Computed values

According to DFT (r2SCAN), Pd3Pt3Cu2 (space group Pmmm) has an elastic constant (C11) of 268 GPa, an elastic constant (C12) of 173 GPa, an elastic constant (C13) of 198 GPa, an elastic constant (C22) of 261 GPa, an elastic constant (C23) of 184 GPa and an elastic constant (C33) of 268 GPa. According to r²SCAN+rVV10 and r²SCAN, In2(BF4)F (space group Cm, No. 8) has an elastic constant (C11) of 93.0 GPa, an elastic constant (C12) of 12.4 GPa, an elastic constant (C13) of -0.1 GPa, an elastic constant (C22) of 40.1 GPa, an elastic constant (C23) of 24.9 GPa and an elastic constant (C33) of 57.9 GPa. According to r²SCAN+rVV10, BaAuAs (space group P-6m2, No. 187) has an elastic constant (C11) of 131 GPa, an elastic constant (C12) of 53.7 GPa, an elastic constant (C13) of 26.4 GPa, an elastic constant (C33) of 92.1 GPa and an elastic constant (C44) of 27.9 GPa. At the r²SCAN+U level, Na2UO2(BO3) (space group Cmcm, No. 63) shows an elastic constant (C44) of 50.3 GPa, an elastic constant (C55) of 31.4 GPa and an elastic constant (C66) of 26.2 GPa. According to DFT (r2SCAN), CuAsSe (space group Pbcn, No. 60) has an elastic constant (C11) of 123 GPa, an elastic constant (C12) of 50.0 GPa, an elastic constant (C13) of 40.5 GPa, an elastic constant (C22) of 113 GPa, an elastic constant (C23) of 39.7 GPa and an elastic constant (C33) of 116 GPa. According to DFT (r2SCAN), TiCrSb (space group Pnma, No. 62) has an elastic constant (C44) of 41.5 GPa, an elastic constant (C55) of 36.1 GPa and an elastic constant (C66) of 70.0 GPa. At the DFT (r2SCAN) level, Sc6Co5 (space group Immm, No. 71) shows an elastic constant (C11) of 171 GPa, an elastic constant (C12) of 35.1 GPa, an elastic constant (C13) of 58.7 GPa, an elastic constant (C22) of 196 GPa, an elastic constant (C23) of 33.2 GPa and an elastic constant (C33) of 169 GPa. At the DFT (r2SCAN) level, La2PtAgZn (space group P2_1/m, No. 11) shows an elastic constant (C11) of 64.0 GPa, an elastic constant (C12) of 46.1 GPa, an elastic constant (C13) of 39.5 GPa, an elastic constant (C22) of 91.8 GPa, an elastic constant (C23) of 52.1 GPa and an elastic constant (C33) of 70.0 GPa. According to DFT (r2SCAN), MgZnGa6 (space group P4/mmm, No. 123) (remark: elastically unstable) has an elastic constant (C11) of 78.4 GPa, an elastic constant (C12) of 52.3 GPa, an elastic constant (C13) of 54.0 GPa, an elastic constant (C33) of 78.5 GPa, an elastic constant (C44) of -9.2 GPa and an elastic constant (C66) of 10.7 GPa. According to r²SCAN+U, NiCrF6 (space group R-3, No. 148) has an elastic constant (C15) of -7.9 GPa. At the r²SCAN+rVV10 level, LaAuS2 (space group P2_1/m, No. 11) shows an elastic constant (C11) of 74.8 GPa, an elastic constant (C12) of 29.6 GPa, an elastic constant (C13) of 26.8 GPa, an elastic constant (C22) of 108 GPa, an elastic constant (C23) of 35.5 GPa and an elastic constant (C33) of 42.9 GPa. At the DFT (r2SCAN) level, CrBON (space group Pmc2_1, No. 26) shows an elastic constant (C11) of 464 GPa, an elastic constant (C12) of 107 GPa, an elastic constant (C13) of 28.5 GPa, an elastic constant (C22) of 579 GPa, an elastic constant (C23) of 73.6 GPa and an elastic constant (C33) of 311 GPa. At the DFT (r2SCAN) level, Lu7Pd2Te2 (space group Imm2, No. 44) shows an elastic constant (C11) of 111 GPa, an elastic constant (C12) of 54.6 GPa, an elastic constant (C13) of 49.7 GPa, an elastic constant (C22) of 122 GPa, an elastic constant (C23) of 50.3 GPa and an elastic constant (C33) of 95.5 GPa. At the DFT (r2SCAN) level, AgZn6In (space group Pmm2, No. 25) shows an elastic constant (C44) of 28.1 GPa and an elastic constant (C66) of 18.4 GPa. According to r²SCAN+U, SrMoF6 (space group R-3) has an elastic constant (C15) of -4.3 GPa. According to r²SCAN+U+rVV10, Cs3TiBr6 (space group C2/c) has an elastic constant (C44) of 8.9 GPa, an elastic constant (C55) of 5.0 GPa, an elastic constant (C66) of 3.9 GPa, an elastic constant (C15) of -5.2 GPa, an elastic constant (C25) of -0.8 GPa and an elastic constant (C35) of -3.9 GPa. According to DFT (r2SCAN), HfZr3Fe4 (space group P4/mmm) has an elastic constant (C11) of 264 GPa, an elastic constant (C12) of 70.7 GPa, an elastic constant (C13) of 61.1 GPa, an elastic constant (C33) of 263 GPa, an elastic constant (C44) of 43.3 GPa and an elastic constant (C66) of 52.0 GPa. According to DFT (r2SCAN), Ag7Zn3Ga2 (space group Fmmm, No. 69) has an elastic constant (C11) of 148 GPa, an elastic constant (C12) of 88.3 GPa, an elastic constant (C13) of 58.9 GPa, an elastic constant (C22) of 102 GPa, an elastic constant (C23) of 94.9 GPa and an elastic constant (C33) of 148 GPa. At the DFT (r2SCAN) level, UNiGa5 (space group P4/mmm, No. 123) shows an elastic constant (C11) of 192 GPa, an elastic constant (C12) of 48.7 GPa, an elastic constant (C13) of 57.1 GPa, an elastic constant (C33) of 207 GPa, an elastic constant (C44) of 63.1 GPa and an elastic constant (C66) of 60.0 GPa. At the DFT (r2SCAN) level, Zr2RhPd (space group Amm2) shows an elastic constant (C44) of 15.5 GPa, an elastic constant (C55) of 50.4 GPa and an elastic constant (C66) of 67.5 GPa. At the r²SCAN+rVV10 level, La2Br5 (space group P2_1/m, No. 11) shows an elastic constant (C11) of 41.3 GPa, an elastic constant (C12) of 20.7 GPa, an elastic constant (C13) of 19.8 GPa, an elastic constant (C22) of 55.0 GPa, an elastic constant (C23) of 22.8 GPa and an elastic constant (C33) of 46.6 GPa. At the DFT (r2SCAN) level, Y4Ir3Ag (space group R-3m, No. 166) shows an elastic constant (C11) of 180 GPa, an elastic constant (C12) of 94.8 GPa, an elastic constant (C13) of 87.4 GPa, an elastic constant (C33) of 182 GPa, an elastic constant (C44) of 42.9 GPa and an elastic constant (C14) of -5.5 GPa. At the DFT (r2SCAN) level, hexagonal GeO2 shows an elastic constant (C11) of 62.3 GPa, an elastic constant (C12) of 23.8 GPa, an elastic constant (C13) of 25.4 GPa, an elastic constant (C33) of 111 GPa, an elastic constant (C44) of 34.2 GPa and an elastic constant (C14) of 0.0 GPa. Experiment gives it a C11 of 64 GPa (single crystal, Brillouin scattering), a C12 of 25.1 GPa (single crystal, Brillouin scattering), a C13 of 32 GPa (single crystal, Brillouin scattering), a C33 of 118.8 GPa (single crystal, Brillouin scattering) and a C44 of 37 GPa (single crystal, Brillouin scattering). At the DFT (r2SCAN) level, Sr9CaSi6 (space group I4/m, No. 87) shows an elastic constant (C11) of 67.5 GPa, an elastic constant (C12) of 18.6 GPa, an elastic constant (C13) of 22.4 GPa, an elastic constant (C33) of 53.1 GPa, an elastic constant (C44) of 25.2 GPa and an elastic constant (C66) of 34.6 GPa.